With r2SCAN, we obtain for Fe2CrAl (space group P4mm) a R(450 nm) of 54 %, a R(550 nm) of 57 %, a R(633 nm) of 58 % and a R(650 nm) of 57 %.
With r2SCAN, we obtain for beta-Ca2(SO4)2·H2O a m*_DOS (electrons) of 0.62 m_e, an effective density of states in the conduction band at 300 K of 1.2e+19 cm⁻³, an E_CB2 − E_CB1 of 0.57 eV, a DOS effective mass m*_DOS (holes) of 24 m_e, a Nv at 300 K of 2.9e+21 cm⁻³ and an energy separation between the two highest valence bands of 0.00 eV.
With r2SCAN, we obtain for HoTc2 (space group P6_3/mmc, #194) a Tc–Tc nearest-neighbor distance of 2.59 Å and a shortest Ho–Tc distance of 3.12 Å.
Calculations on Bi2ScO4F (space group P4/mmm) with r2SCAN shifted to the HSE06 gap yield a n⊥c (λ = 589 nm) of 2.26 and an index of refraction along c at a wavelength of 589 nm of 2.35.
Calculations on a missing N atom (v_N) in CaCN2 (space group R-3m, #166) with r2SCAN with HSE06 band edges yield a ZPL (h⁺ capture at q = 0) of 3.68 eV, a reorganisation energy λ for hole capture by a centre of charge 0 of 1.09 eV, an average vibrational quantum for hole capture by a center of charge 0 of 119 meV, a ΔEb (classical, nonradiative hole capture, q = 0) of 1.53 eV, an Eem (radiative h⁺ capture, initial charge 0) of 2.59 eV and an emission bandwidth at 300 K for hole capture by a center of charge 0 of 0.86 eV.
With r2SCAN, we obtain for orthorhombic perovskite RbNbO3 a mean on-site interatomic force constant (IFC) for Rb of 94 N/m, a mean on-site interatomic force constant (IFC) for Nb of 490 N/m and a mean on-site interatomic force constant (IFC) for O of 196 N/m.
With GFN1-xTB (tight binding), we obtain for BeCu2BrCl3 (space group Cm) (-0.8% biaxial strain in the (010) plane) a lowest optical phonon frequency at Γ (imaginary shown as negative) of 65.09 cm-1.
Calculations on MnPSe3 (space group C2/m, #12) with HSE06 yield a calculated electronic band gap of 2.26 eV. As measured, MnPSe3 (R-3) has an optical gap of 2.27 eV (at an unstated temperature, by optical absorption).